Experimental results

compound & method & cell volume \\
\hline
Co3B7O13F (R3c, hexagonal axes, 144 atoms per cell, diffraction) & experiment & 1331 Å³, or 9.24 Å³ per atom \\
TaCr2 (P63/mmc, 12 atoms per cell, diffraction) & experiment & 169.4 Å³, or 14.11 Å³ per atom \\
CuH16C6Br4N2 (P-1, Z = 2, 293 K, diffraction) & experiment & 693.3 Å³, or 11.95 Å³ per atom \\
MnCr2O4 (Fd-3m, Z = 8, 300 K, powder X-ray diffraction) & experiment & 601.1 Å³, or 10.73 Å³ per atom \\
UB12 (UB12 type, Fm-3m, Z = 4) & experiment & 418.5 Å³, or 8.05 Å³ per atom \\
Sr5Bi3 (Mn5Si3 type, P63/mcm, 16 atoms per cell, X-ray diffraction) & experiment & 612.8 Å³, or 38.30 Å³ per atom \\
TmOI (PbFCl type, P4/nmm, Z = 2) & experiment & 139.3 Å³, or 23.22 Å³ per atom \\
BeH8N2F4 (Pna21, 120 atoms per cell, 163 K, diffraction) & experiment & 919.3 Å³, or 7.66 Å³ per atom \\
CsAs4F13 (I-4, 36 atoms per cell, 200 K, diffraction) & experiment & 615.7 Å³, or 17.10 Å³ per atom \\
KSb(PO4)2 (R-3, hexagonal axes, Z = 3) & experiment & 499.1 Å³, or 13.86 Å³ per atom \\
SmCoSi (P4/nmm, Z = 2) & experiment & 109 Å³, or 18.16 Å³ per atom \\
U3Rh3Sb4 (Y3Au3Sb4 type, I-43d, Z = 4, X-ray diffraction) & experiment & 865.8 Å³, or 21.64 Å³ per atom \\
Ba2MgReO6 (Fm-3m, Z = 4, diffraction) & experiment & 528.4 Å³, or 13.21 Å³ per atom \\
PrCrO3 (orthorhombic perovskite, Pnma, 20 atoms per cell, 10 K, Pbnm setting, neutron powder diffraction) & experiment & 229.5 Å³, or 11.48 Å³ per atom \\
TbCo4B4 (P42/nmc, Z = 2, 298 K) & experiment & 178.4 Å³, or 9.91 Å³ per atom \\
KH2AsO4 (KDP type, I-42d, Z = 4, 298 K) & experiment & 417 Å³, or 13.03 Å³ per atom \\
CuCo2S4 (spinel (H1_1), Fd-3m, Z = 8) & experiment & 852 Å³, or 15.21 Å³ per atom \\
K2NbO2F3 (Pna21, 32 atoms per cell, 293 K, diffraction) & experiment & 515.4 Å³, or 16.11 Å³ per atom \\
Ce2Ni21B6 (Fm-3m, Z = 4, diffraction) & experiment & 1218 Å³, or 10.50 Å³ per atom \\
SrSO4 (Pnma, Z = 4, single crystal, single-crystal X-ray diffraction) & experiment & 306.7 Å³, or 12.78 Å³ per atom \\
Cs2LiYCl6 (elpasolite (cubic K2NaAlF6 type), Fm-3m, 40 atoms per cell, powder X-ray diffraction) & experiment & 1151 Å³, or 28.77 Å³ per atom \\
SnO2 (tetragonal, P42/mnm, 6 atoms per cell) & experiment & 71.54 Å³, or 11.92 Å³ per atom \\
Dy2CoSi2 (C2/m, Z = 4, diffraction) & experiment & 375.1 Å³, or 18.75 Å³ per atom \\
BaPSe3 (P21/c, Z = 4, diffraction) & experiment & 573.6 Å³, or 28.68 Å³ per atom \\